Calculated properties

Q: What does r²SCAN give for Zn5Y4Ge6 (Cmc21)?
A: The bulk modulus is 83 GPa.

Q: What does BLYP give for zinc-blende GaN (remark: without LO-TO splitting)?
A: The highest zone-center phonon is 498 cm⁻¹.
When it is measured, the highest zone-centre phonon is 552 cm⁻¹.

Task: estimate the HSE result for MoCoRbCl6 (C2).
Answer: sizes of the largest moments within atomic spheres (Co) 2.68 μB and sizes of the largest moments within atomic spheres (Mo) 2.12 μB

Task: estimate the r²SCAN result for LaCaSrSbO6 (Pc) (at T = 300 K).
Answer: lattice thermal conductivity within one 100 nm grain (a) 2.2 W/(m K), lattice thermal conductivity within one 100 nm grain (b) 2.0 W/(m K) and lattice thermal conductivity within one 100 nm grain (c) 2.3 W/(m K)

Q: What does r²SCAN give for arsenic on the silicon site (next to 3 Pd, 1 Si and 5 Ti) in PdTi2Si2 (C2/m) (1 out of 12)?
A: The substitution energy is 0.5 eV.

Q: What does r2SCAN+rVV10 give for C16H14K2N6O5 (C2)?
A: The isochoric specific heat at 298 K is 0.976 J/(g K).

Task: estimate the r2SCAN + spin-orbit coupling result for positive charge carriers (holes) in C12H6Li2O4 (P21/c).
Answer: Seebeck coefficient at 300 K (doping 1e+18 per cm³) 716 μV/K, Seebeck coefficient at 300 K (doping 1e+19 per cm³) 517 μV/K, Seebeck coefficient at 300 K (doping 1e+20 per cm³) 318 μV/K and Seebeck coefficient at 300 K (doping 1e+21 per cm³) 118 μV/K

Q: What does r²SCAN give for Re4Al7Ge (P3212)?
A: The spin polarisation of the current, negative for the minority spin is -9 %, the lowest plasma frequency of any direction is 1.54 eV, the highest plasma frequency of any direction is 2.78 eV, the resistivity times mean free path is 23.7 10⁻¹⁶ Ω m², the resistivity times mean free path, along the best axis is 13.8 10⁻¹⁶ Ω m² and the resistivity times mean free path, along the worst axis is 36.8 10⁻¹⁶ Ω m².